First-principles data

1. Co$_3$Ga (Fm-3m): r2SCAN largest atomic moment 2.12 μB, magnetisation 1.28 T, size of the spin polarisation at Fermi level 61 %, lead of parallel spins over the best other order 74 meV per magnetic atom
2. HfMn (Fd-3m): r2SCAN (remark: the magnetic order is undecided) largest atomic moment 3.18 μB, magnetisation 0.00 T, size of the spin polarisation at Fermi level 2 %
3. Fe3P (I-4): r2SCAN largest atomic moment 2.66 μB, magnetisation 1.79 T, size of the spin polarisation at Fermi level 36 %, lead of parallel spins over the best other order 49 meV per magnetic atom; vs measured: ordered moment 1.25 μB (for Fe, neutron diffraction), saturation magnetisation 1.19 T (tetragonal, 293 K)
4. Co$_{13}$Pt$_3$ (R3m): r2SCAN largest atomic moment 2.05 μB, magnetisation 1.59 T, size of the spin polarisation at Fermi level 60 %, lead of parallel spins over the best other order 61 meV per magnetic atom
5. Mn (I-43m): r2SCAN largest atomic moment 3.93 μB, magnetisation 0.301 T, size of the spin polarisation at Fermi level 14 %; vs measured: ordered moment 1.9 μB (α, for Mn, site I, low temperature)
6. CaMn$_3$(P$_2$O$_7$)$_2$ (P2$_1$/c): r2SCAN+U (remark: the magnetic order is undecided) largest atomic moment 4.27 μB, magnetisation 0.22 T, lead of parallel spins over the best other order -4 meV per magnetic atom
7. NiIr (Pnma): r2SCAN largest atomic moment 0.79 μB, magnetisation 0.56 T, size of the spin polarisation at Fermi level 25 %, lead of parallel spins over the best other order 8 meV per magnetic atom
8. antiperovskite Eu$_3$SnO: r2SCAN largest atomic moment 6.68 μB, magnetisation 1.95 T, size of the spin polarisation at Fermi level 97 %, lead of parallel spins over the best other order 27 meV per magnetic atom
9. Bi2MnPdO6 (C2/c): r2SCAN+U (remark: the magnetic order is undecided) largest atomic moment 2.89 μB, magnetisation 0.47 T, lead of parallel spins over the best other order 2 meV per magnetic atom
10. Fe$_2$CuGe (I4/mmm): r2SCAN largest atomic moment 2.79 μB, magnetisation 0.00 T, size of the spin polarisation at Fermi level 0.00 %, lead of parallel spins over the best other order -11 meV per magnetic atom
11. Sr$_3$VSb$_3$ (Pnma): r2SCAN largest atomic moment 2.22 μB, magnetisation 0.10 T, size of the spin polarisation at Fermi level 100 %, lead of parallel spins over the best other order 8 meV per magnetic atom
12. SrMn(CO$_3$)$_2$ (P-1): r2SCAN+U largest atomic moment 4.24 μB, magnetisation 0.00 T, lead of parallel spins over the best other order -3 meV per magnetic atom